First-principles data

| crystal | space group | case | experimental value | method | remark | result |
|---|---|---|---|---|---|---|
| FePd2 | P-3m1 | - | - | DFT (r2SCAN) | - | ΔEf -0.11 eV per atom |
| CaZn2AsP | P3m1 | carriers: holes | - | PBEsol, with the gap widened to HSE06's | - | high-frequency dielectric constant with the band gap corrected to the HSE06 value 10.6; ε_static (Eg widened to the HSE06 value) 20.0 |
| KNaCd2H6 | R32 | - | - | DFT (r2SCAN) | - | ΔEf -0.04 eV per atom |
| KFeHgAs | P4/nmm | - | - | DFT (r2SCAN) | - | crystal density 5.87 g/cm^3; cohesive energy 2.52 eV per atom; total DOS at the Fermi energy 0.56 per eV per atom |
| TlIn3I2Br2 | Pmm2 | - | - | hybrid DFT (HSE06) | - | calculated electronic band gap 1.59 eV |
| In4PAs2Sb | Amm2 | +1.6% uniaxial strain along [010] | - | DFT (PBE) | - | calculated electronic band gap 0.00 eV |
| Ti2CuGa | P4/mmm | - | - | DFT (PBEsol) | - | ΔEf -0.32 eV per atom |
| Li2MnF6 | I4_1/amd | - | - | DFT (r2SCAN) | - | ΔEf -2.85 eV per atom |
| NdYSbTe3 | Pmm2 | wavelength: 633, thickness: 10 | - | r2SCAN+rVV10 | - | smallest principal value of ħω_p 0.55 eV; ratio of the second-largest to the largest principal plasma energy 0.98; reflectance at 633 nm 29 %; plasmonic quality factor −ε1/ε2 at 633 nm 0.00; L* value 62; CIELAB red–green component 1 |
| 2H-WS2 | P6_3/mmc | 2D slab, 4 layers | - | DFT-LDA | - | cleavage energy 0.34 J/m2 |
| ScFe2Si2 | Pbcm | no spin | ScFe2Si2 (Pbcm): volume 13.44 Å³/atom (diffraction) | DFT (r2SCAN) | - | cell volume per atom 12.7 Å^3/atom |
| CaPt4In2 | I4/mcm | no spin | - | DFT (r2SCAN) | - | crystal density 12.56 g/cm^3; cohesive energy 4.90 eV per atom; total DOS at the Fermi energy 0.38 per eV per atom |
| K3BAs2 | C2/c | - | - | r2SCAN+rVV10 | - | ΔEf -0.44 eV per atom |
| ErMgGa | P-62m | - | - | DFT (r2SCAN) | 4f moments left out | total magnetic moment per atom 0.00 Bohr magnetons per atom |
| CsCd3AuTe4 | I-4m2 | - | - | r2SCAN+rVV10 | - | cell volume per atom 36.5 Å^3/atom |
| Tl2NiMnO6 | P2_1/m | - | - | r2SCAN+U | - | crystal density 9.32 g/cm^3; energy relative to competing phases 48 meV/atom |
| CaPb3 | Pm-3m | - | volume 29.25 Å³/atom (diffraction) | PET-OMAD-S (machine-learned potential) | - | cell volume per atom 28.7 Å^3/atom |
| KNH2 | P21/m | - | formation enthalpy -128.9 kJ/mol (single crystal, 298 K) | r2SCAN+rVV10 | - | ΔEf -0.45 eV per atom |
| Ag6Al2Si2O9 | P1 | - | - | TASK | - | calculated smallest vertical gap minus fundamental gap at the TASK level 0.12 eV |
| GaN | - | -2% uniaxial strain along [0001] | - | GFN1-xTB (tight binding) | - | E_strained − E_unstrained 3.011 meV/atom; uniaxial normal stress (compression negative) -3.726 GPa |
| Ca(N3)2 | Fddd | - | density 2.2 g/cm³ | r2SCAN+rVV10 | - | crystal density 2.28 g/cm^3; energy relative to competing phases 65 meV/atom; cohesive energy 4.69 eV per atom |
| RbGeICl2 | Cm | - | - | r2SCAN+rVV10 | - | frequency of the softest optical mode at the Brillouin-zone center 44 cm^-1; highest Γ-point phonon frequency including LO–TO splitting 294 cm^-1; mean polar phonon frequency 65 cm^-1 |
| BaGa3Al2 | I4/mmm | - | - | DFT (r2SCAN) | - | ΔEf -0.28 eV per atom |
| CsLaAc4Bi4S2 | P-3m1 | - | - | optB86b-vdW | - | ΔEf -1.34 eV per atom |